Simulation summary

In the lab, CdSnAs2 (I-42d) shows a thermal conductivity of 4 W/(m K) (298 K) and a thermal conductivity of 7.5 W/(m K) (polycrystal, 300 K). We ran r2SCAN+rVV10 on chalcopyrite CdSnAs2 (I-42d) (at 300 K) and found that its lattice thermal conductivity (a) is 8.1 W/(m K), its lattice thermal conductivity (b) is 8.1 W/(m K) and its lattice thermal conductivity (c) is 8.0 W/(m K).
We ran rev-vdW-DF2 on AlB2-type BaGa2 (P6/mmm) and found that its density of states within about 0.2 eV of the Fermi level is 0.661 states/eV per atom and its mean Fermi velocity is 2.961 10⁵ m/s.
When intermetallic TaMo₂ (I4/mmm) is calculated with r²SCAN, the volume is 16 Å³/atom.
Experimentally, Bi2Se3 (tetradymite, R-3m) has a band gap of 0.27 eV (298 K). When bismuth triselenide (P3̄m1) is calculated with LDA, the calculated smallest direct gap is 0.358 eV.
When BaBi2 (Cmcm) is calculated with r2SCAN+rVV10, the states at Fermi level with spin-orbit coupling is 0.32 per eV per atom.
We ran BEEF-vdW on magnesium boride (MgB) (R3̄m) and found that its volume is 13 Å³/atom.
We ran r²SCAN on the (210) surface of tetragonal BaTiO3 (P4mm) (ending in half a plane of BaO over TiO2) and found that its surface energy is 1.0 J/m2.
We ran PET-OMAD-S (machine-learned potential) on Al₂PBi (I4̄2d) and found that its bulk modulus is 59 GPa.
We ran HSE12s on a neutral phosphorus-site vacancy (VP) (6-fold site) in scandium nickel phosphide (Sc₃Ni₄P₄) (C2/m) (33 atoms per supercell) and found that its density of states within about 0.4 eV of the Fermi level is 0.276 states/eV per atom.
We ran r2SCAN+rVV10 on WMoTe₂S₂ (P6̄m2) and found that its states at the Fermi level per eV per atom of its element (W 5d) is 0.079, its states at the Fermi level per eV per atom of its element (Mo 4d) is 0.032, its states at the Fermi level per eV per atom of its element (Te 5s) is 0.00, its states at the Fermi level per eV per atom of its element (Te 5p) is 0.11 and its states at the Fermi level per eV per atom of its element (S 3p) is 0.002.
We ran r2SCAN shifted to the HSE06 gap on Sr₂(CN₂)ICl (Cm) and found that its refractive index at 589 nm (along b) is 1.76, its refractive index at 589 nm (at 23° from c) is 1.77 and its refractive index at 589 nm (at 17° from a) is 2.00.
When silver cadmium aluminum oxide (AgCd₂AlO₄) (I4̄2m) is calculated with B3LYP, the volume is 15 Å³/atom.
We ran r²SCAN on scandium hafnium tin carbide (Sc₄Hf₄SnC₆) (P2/m) and found that its bulk modulus is 117 GPa.
When Ca₂Mg₂As₂O (I4/mmm) is calculated with r2SCAN shifted to the HSE06 gap, the refractive index at long wavelengths is 2.72, the electronic permittivity is 7.41, the refractive index at 589 nm is 3.15, the birefringence at long wavelengths is 0.055, the birefringence at 589 nm is 0.266 and the onset of direct absorption at 1 per μm is 1.85 eV.
When Al on Sc's site in ScAl3N4 (Cm) is calculated with r2SCAN with HSE06 band edges (remark: further charges may be stable; Its formation energy is below zero at every Fermi level, so either the crystal takes up this defect in bulk, or a competing phase that would limit it isn't listed), the zero phonon line (electron capture at charge +1) is 4.58 eV, the relaxation energy (electron capture at charge +1) is 0.70 eV, the mean phonon energy (electron capture at charge +1) is 74 meV, the lower bound on the Huang Rhys factor (electron capture at charge +1) is 9.4, the classical barrier to nonradiative capture (electron capture at charge +1) is 5.38 eV and the emission peak if radiative (electron capture at charge +1) is 3.88 eV.
When intermetallic Ta₃W₂Rh (P4/mmm) is calculated with r²SCAN, the absorption of a small sphere in water (400 to 700 nm) is 12 μm²/μm³ and the absorption of a small sphere in water (700 to 1350 nm) is 3.4 μm²/μm³.
When KCdAu₃(CN)₆ (P312) is calculated with r2SCAN shifted to the HSE06 gap with spin–orbit coupling, the refractive index at long wavelengths is 1.91, the electronic permittivity is 3.67, the refractive index at 589 nm is 2.03, the birefringence at long wavelengths is 0.095, the birefringence at 589 nm is 0.004 and the onset of direct absorption at 1 per μm is 2.68 eV.
We ran r2SCAN+DMFT at 600 K with a fixed double counting on intermetallic HoFeCo (Imma) (remark: 4f levels left out) and found that its daylight transmittance of a metal's 10 nm film by DMFT is 21 %, its paramagnet's gap in DMFT's optics is 0.0 eV, its weight of the conductivity under 0.5 eV by DMFT, as a share of the bands' is 107 %, its absorption coefficient at 5000 nm by DMFT is 27.2 per μm, its reflectance at 5000 nm by DMFT is 83 % and its solar absorptance of a flat surface by DMFT is 36.5 %.
When the (011) face of copper platinum fluoride (CuPt₂F₁₂) (P1̄) (F-terminated, with F and F beneath) is calculated with r2SCAN+rVV10, the tensile surface stress averaged over directions is 0.3 N/m.
When InSb₂O₄Br (P4/mmm) is calculated with r2SCAN+D4, the hole mass (harmonic mean over directions) is 0.726 m_e.
When Ni(111) on Mg2SiO4(100) (olivine structure) is calculated with r2SCAN+rVV10, the spacing is 2.19 Å.
We ran HSE06 on praseodymium oxytelluride(101) surface (I4/mmm) (Pr-terminated, with O beneath, from the bulk band edges) (remark: 4f levels left out) and found that its surface electron affinity is 0.8 eV.
When GaP₃N₆ (P1) is calculated with r²SCAN, the volume is 11 Å³/atom.
When pyrite iridium dioxide(111) surface (terminated by 3 O, with O beneath) is calculated with r²SCAN, the surface energy is 1.8 J/m2.
When rubidium palladium uranium sulfide (Rb₂Pd₃US₆) (Fmmm) is calculated with r²SCAN, the energy above hull is 0.0 meV/atom, the cohesive energy is 4.22 eV/atom, the density is 5.01 g/cm³ and the formation energy with spin-orbit coupling is -1.144 eV/atom.
When intermetallic Sc₃Pt₂ (R3̄) is calculated with r²SCAN, the states at the Fermi level is 1.04 per eV per atom.
When La2Rh5Si2 (P4/mmm) is calculated with r²SCAN, the elastic constant (C11) is 213 GPa, the elastic constant (C12) is 88.1 GPa, the elastic constant (C13) is 97.6 GPa, the elastic constant (C33) is 182 GPa, the elastic constant (C44) is 70.5 GPa and the elastic constant (C66) is 73.9 GPa.
When hafnium germanide (Hf₃Ge) (P4₂/n) is calculated with r²SCAN, the states at the Fermi level is 0.76 per eV per atom.
We ran r²SCAN on ruthenium aluminum silicide (Ru₄AlSi₃) (I4/mmm) and found that its shear modulus is 126 GPa, its Young's modulus is 326 GPa, its Poisson ratio is 0.30, its density is 8.59 g/cm³, its hydrostatic bulk modulus is 269 GPa and its universal anisotropy index is 0.56.
We ran r2SCAN+U+rVV10 on cesium potassium manganese chloride (CsKMn₂Cl₆) (C2/c) and found that its energy above hull is 98 meV/atom and its density is 2.58 g/cm³.
When iron silver germanide (Fe₁₁AgGe₄) (P4̄3m) is calculated with MGGAC, the density of states within about 0.4 eV of the Fermi level is 0.627 states/eV per atom, the spin polarisation near the Fermi level is -47.49 % and the largest spin moment on one atom is 2.818 μB.
When gallium vanadium oxide (GaV₃O₉) (C2/c) is calculated with r²SCAN, the volume is 15 Å³/atom.